Benchmark for UBiTe (P4/nmm)

Lattice constant a. Calculations give 4.348 Å with DFT (PBEsol). Measurements give 4.434 Å (ZrSiS type).

Net moment. Calculations give 0.887 μB/atom with WC, 0.918 μB/atom with rVV10, 0.858 μB/atom with DFT-LDA, 0.736 μB/atom with PBEsol+SOC, 0.894 μB/atom with PBEsol+D4, 0.891 μB/atom with AM05, 0.93 μB/atom with mBEEF, 0.956 μB/atom with HISS, 0.904 μB/atom with TM, 0.967 μB/atom with r²SCAN+rVV10, 0.936 μB/atom with r2SCAN meta-GGA, 0.957 μB/atom with HSE06 hybrid DFT, 0.891 μB/atom with DFT (PBEsol) and 0.908 μB/atom with vdW-DF2. Measurements give 0.7333 μB (saturation moment per atom, single crystal, along c, 2 K, VSM magnetisation against field).

Lattice constant c. Calculations give 8.918 Å with DFT (PBEsol). In the lab it is 9.157 Å (ZrSiS type).